DFT results

Task: estimate the r²SCAN result for Y2Pd3AuSi4 (space group P-4m2).
Answer: electronic density of states N(EF) with SO coupling 0.36 per eV per atom

Task: estimate the HSE result for Ca at the Hf position complexed with Lu at the Hf position in monoclinic HfO₂ (remark: the host may rearrange around Ca_Hf–Lu_Hf(+2); the host may rearrange around Ca_Hf–Lu_Hf(+1)).
Answer: transition level ε(2+/+) measured from the VBM 0.25 eV and transition level ε(2+/+) measured down from the CBM 5.44 eV

Task: estimate the r²SCAN result for La₂MnAlS₆ (space group P2₁/c).
Answer: first-neighbor distance r(Al–S) 2.32 Å, first-neighbor distance r(Mn–S) 2.36 Å and first-neighbor distance r(La–S) 2.90 Å

In experiments on Ba4Ag3Ge20 (Pm-3n), a = 10.84 Å (diffraction).
Q: What does HSEsol give for Ba₄Ag₃Ge₂₀ (space group Pm3̄n)?
A: The lattice parameter a is 10.769 Å.

As measured, unstrained InAs (F-43m) has a highest zone-centre phonon of 215 cm⁻¹ (polycrystal, far-infrared reflectivity).
Q: What does PET-MAD-S 1.6 (machine-learned potential) give for rock-salt InAs (-4.5% uniaxial strain along [110], other dimensions held) (remark: without LO-TO splitting)?
A: The highest phonon wavenumber at q = 0 (without LO–TO splitting) is 147 cm^-1.

Task: estimate the rev-vdW-DF2 result for AlBN₂ (space group Pm) (+2.4% biaxial strain in the (100) plane).
Answer: lowest Γ-point phonon frequency excluding acoustic modes (imaginary reported as negative) 271.1 cm^-1, average lattice thermal conductivity at room temperature 52.36 W/(m K) and lattice thermal conductivity (κxx + κyy + κzz)/3 at room temperature with one isotope per element 52.92 W/(m K)

Task: estimate the rVV10 result for an ultrathin sheet of MoSn₄S₁₀ (space group C2/m) (2 layers).
Answer: cleavage energy Ecl 0.37 J/m²

Task: estimate the GGA-PBEsol result for Gd₂CCl (space group R3̄m).
Answer: resistivity ρ at 300 K 30.0 μΩ·cm

Task: estimate the SCAN+rVV10 result for Cu₄SSeTe₂ (space group P3m1) (+3% biaxial strain in the (10-10) plane, other dimensions held).
Answer: calculated bandgap 0.00 eV

Q: What does HSE06+SOC give for hole carriers in SrTiO₃ (space group R3̄c)?
A: The Seebeck coefficient (1e+18 cm⁻³ doping, 600 K) is 813 μV/K, the Seebeck coefficient (1e+19 cm⁻³ doping, 600 K) is 615 μV/K, the Seebeck coefficient (1e+20 cm⁻³ doping, 600 K) is 417 μV/K and the Seebeck coefficient (1e+21 cm⁻³ doping, 600 K) is 221 μV/K.

Task: estimate the r2SCAN+rVV10 result for amorphous Al–Si–Zr–O (25.1 at.% Al, 10.1 at.% Si, 2.3 at.% Zr and 62.5 at.% O) (remark: a learned potential made the glass).
Answer: optical dielectric constant 2.74 and total static dielectric constant 7.54

Q: What does r²SCAN give for BiSbOS₂ (space group Cmc2₁)?
A: The conduction-band effective mass is 0.38 m_0.

Q: What does DD-RSH-CAM give for F at the O position in RbZn₂(BO₃)Cl₂ (space group R32)?
A: The transition level ε(+/−) measured from the VBM is 6.52 eV and the transition level ε(+/−) measured down from the CBM is 2.20 eV.

Q: What does r²SCAN give for Rh₂PtAl (space group Cmmm)?
A: The interband part of Im ε(ω) at a photon energy of 0.5 eV is 70, the interband part of Im ε(ω) at a photon energy of 0.75 eV is 56, the interband part of Im ε(ω) at a photon energy of 1 eV is 44, the interband part of Im ε(ω) at a photon energy of 1.25 eV is 32, the interband part of Im ε(ω) at a photon energy of 1.5 eV is 26 and the interband part of Im ε(ω) at a photon energy of 2 eV is 19.

In experiments on unstrained Bi2Se2Te (R-3m), the volume is 29.43 Å³/atom (diffraction).
Task: estimate the r2SCAN+D3(BJ) result for skippenite (Bi₂Se₂Te) (+3.6% uniaxial strain along [0001]).
Answer: cell volume per atom 31.6 Å^3/atom

Q: What does GGA-PBEsol give for MgCuAs (space group Pnma)?
A: The G-modulus is 39 GPa and the elastic modulus is 101 GPa.

Q: What does HSE give for ScAl₃C₃(101̄2) surface (space group P6₃/mmc) (terminated by a half-occupied layer of C over Al, from the bulk band edges)?
A: The conduction band minimum below the vacuum level is 3.79 eV.

Q: What does r²SCAN give for Zr₆Au₃C₄ (space group P6₃/mmc)?
A: The ρ is 9.46 g cm⁻³ and the DOS at EF is 0.363 per eV per atom.

Task: estimate the r²SCAN result for Mn₂InCr₃Se₈ (space group R3̄m) (remark: without LO-TO splitting).
Answer: highest phonon wavenumber at q = 0 (without LO–TO splitting) 274 cm^-1

Task: estimate the r²SCAN result for Ba₂Cu₅Al₅ (space group Amm2).
Answer: cell volume per atom 19.1 Å^3/atom

Q: What does r²SCAN give for YRh₁₂B₆ (space group R3̄m)?
A: The interband part of Im ε(ω) at a photon energy of 3 eV is 14 and the interband part of Im ε(ω) at a photon energy of 5 eV is 9.0.

Task: estimate the r²SCAN result for WCrFeAl (space group F-43m).
Answer: magnitude of the W spin magnetic moment with spin-orbit coupling 0.16 Bohr magnetons and total spin moment (SOC included) 1.08 μB per formula unit

Task: estimate the r²SCAN result for Li₂MgPt₂Si₂ (space group R3̄m).
Answer: hyperbolic bandwidth 0.44 eV and mean imaginary dielectric constant ε₂ due to interband transitions at wavelengths of 800 to 2500 nm 14

Task: estimate the r²SCAN result for La3Cu2In3 (space group C2/m).
Answer: hyperbolic bandwidth 0.00 eV and mean imaginary dielectric constant ε₂ due to interband transitions at wavelengths of 800 to 2500 nm 37